Simulation summary

With Tersoff (force field), we obtain for zinc-blende SiGe (space group F-43m) (at 4.5 GPa) a volume of 20.3 Å³/atom.

With r2SCAN meta-GGA, we obtain for Na3GeTaSi3O12 (space group Cc, no. 9) a volume of 12.2 Å³/atom.

With r²SCAN+rVV10, we obtain for La2BiSb4 (space group P-4m2, no. 115) a volume of 32.4 Å³/atom.

With r2SCAN meta-GGA, we obtain for CaCuSi4O10 (space group P4/ncc) a volume of 12.6 Å³/atom. As measured, CaCuSi4O10 (P4/ncc) has a volume of 12.60 Å³/atom (diffraction).

Calculations on MgAlBF8 (space group Cm, no. 8) with vdW-DF2 yield a volume of 13.2 Å³/atom.

With r2SCAN meta-GGA, we obtain for Sr2Pt3GaSn4 (space group P-4m2, no. 115) a volume of 23.5 Å³/atom.

With SevenNet-0 (machine-learned potential), we obtain for NaPS (space group P21/m) a volume of 23.2 Å³/atom.

With r²SCAN+U, we obtain for monoclinic cobalt metavanadate a volume of 11.2 Å³/atom. When CoV2O6 (C2) is measured, the volume is 11.12 Å³/atom (diffraction).